compound, symmetry, system, observed, functional, result
antifluorite beryllium carbide, -, -, volume 6.77 Å³/atom (diffraction), PBEsol, V/N 6.7 Å³/atom
Ti₂ScB₂O₂, R3̄m, -, -, r2SCAN+rVV10, bandwidth of hyperbolic dispersion 0.00 eV; chroma in the L*a*b* color space 14; lightness in CIE L*a*b* colour space 79; red–green coordinate a* -9; CIELAB yellow-blue coordinate b* 10; lowest plasma energy ħω_p over all polarisations 2.99 eV
BiZn₂O₆P, Pnma, -, -, r2SCAN, enthalpy of formation -1.90 eV atom⁻¹
BeZnS₂, I4̄2d, -, -, r2SCAN, V/N 16.8 Å³/atom
CuCaP, P6₃/mmc, -, "CuCaP (hexagonal, planar Cu-P sheets, P63/mmc): band gap 0.9 eV (film, optical transmission and reflection)", HSEsol, theoretical energy band gap 0.47 eV
CaO₂ (calcium peroxide), Pnma, -, CaO2 (I4/mmm): density 3.23 g/cm³, r2SCAN, density ρ 3.15 g/cm³; ΔE vs. competing phases 30 meV per atom; cohesive energy E_c 4.72 eV atom⁻¹
RbHSO3, R3m, -, -, "r2SCAN, static, by perturbation theory", static powder d_eff 0.37 pm/V; max. static d_eff (all polarizations parallel) 0.52 pm/V
Li2Zn4O5, I-4, -, -, HSE06, theoretical E_g^dir 3.24 eV; density ρ 4.91 g/cm³; ΔE vs. competing phases 33 meV per atom
NaAlO2, Pna21, -, -, DD-r2SCANH, energy by which the lowest direct gap exceeds the band gap with the DD-r2SCANH functional 0.06 eV
ordered Sc₀.₁₂₅Ga₀.₅Al₀.₃₇₅N, Pm, -, -, mBJ, theoretical energy band gap 3.82 eV
ZnCuLaP₂, P3m1, -, -, PBE, density ρ 5.61 g/cm³; cohesive energy E_c 3.97 eV atom⁻¹
VSiN₂, R3̄m, NM calculation, -, r2SCAN, bulk elastic modulus 312 GPa